DFT results

* ZnGa2SiAs4 [I-42m], Ga on Zn's site, in the growth that favours it most: r²SCAN with HSE06 band edges formation energy with Fermi level at valence band top (charge +1) -0.41 eV, formation energy with Fermi level at valence band top (charge 0) 1.26 eV, formation energy with Fermi level at valence band top (charge -1) 3.39 eV
* NbPd₂ [I4/mmm, No. 139]: r²SCAN volume 15.9 Å³ per atom
* FeZrF₆ [Immm, No. 71]: r²SCAN+U magnetic moment 0.00 μB per atom
* La₂Au₄Ga₃Sn [P4̄m2, No. 115]: r²SCAN (remark: metallic, and in good metals electrons carry most of the heat) bulk over shear modulus 3.00, longitudinal sound speed 3.62 km/s, transverse sound speed 1.74 km/s, mean sound speed 1.95 km/s, Debye temperature 209 K, minimum lattice thermal conductivity 0.51 W/(m K)
* Sr3Al2Ge4 [C2/m], holes: HSE06+SOC highest power factor over relaxation time (300 K) 5.5 ×10¹⁰ W/(m K² s), highest power factor over relaxation time (600 K) 16 ×10¹⁰ W/(m K² s), highest power factor over relaxation time (900 K) 30 ×10¹⁰ W/(m K² s)
* alpha-perfluoromethane(201) slab [C2/c, No. 15]: r²SCAN+rVV10 surface energy 0.10 J/m²
* LiGaS2 [Pna21], temperature: 300: GGA-PBEsol lattice thermal conductivity along c at 300 K by the Boltzmann equation in PBEsol 10.69 W/(m K); vs experiment: thermal conductivity = 10.06 W/(m K) (along c, 296.6 K, laser flash)
* K₃PoS₂ [P6̄2m, No. 189]: r²SCAN+rVV10 field gradient Vzz (Po) 155 ×10²¹ V/m², field gradient's asymmetry (Po) 0.00, field gradient Vzz (S) 29.0 ×10²¹ V/m², field gradient's asymmetry (S) 0.00, quadrupole coupling size (S) 48.6 MHz, highest NQR line (S) 24.3 MHz
* Sr2Hf3O8 [C2/m]: HSE06+BSE binding energy of the lowest direct exciton 0.929 eV, energy of the lowest bright exciton 5.268 eV, refractive index at 589 nm with excitons 1.990
* Hf₄BN₃ [C2/m, No. 12]: r²SCAN calculated band gap 0.00 eV
* Fm-3m Pd(100) on Pnma Sb2Se3(100): r²SCAN+rVV10 (remark: this method failed a lab check: work of separation) work of separation 2.28 J/m²
* WMo₃B₄ [Amm2, No. 38]: r²SCAN calculated band gap 0.00 eV
* Ba₃SnP₃ [P2₁/c, No. 14]: r²SCAN+rVV10 mean Bader charge (Ba) 1.34 e, mean Bader charge (Sn) 0.58 e, mean Bader charge (P) -1.54 e
* NaTl-type NaIn: r²SCAN permittivity at 633 nm (ε1) 15, permittivity at 633 nm (ε2) 55
* disilver carbonate [P2₁/m, No. 11]: GGA-PBEsol formation energy -0.78 eV per atom; vs experiment: formation enthalpy = -120.8 kcal/mol (298 K)
* YNbₓTa₁₋ₓO₄ (x = 0.75) [C2/c, No. 15], chemically disordered alloy: r²SCAN mixing energy 0.2 meV/atom, interaction parameter 0.008 eV per shared site, density 6.03 g/cm³, volume above Vegard's law 0.0 %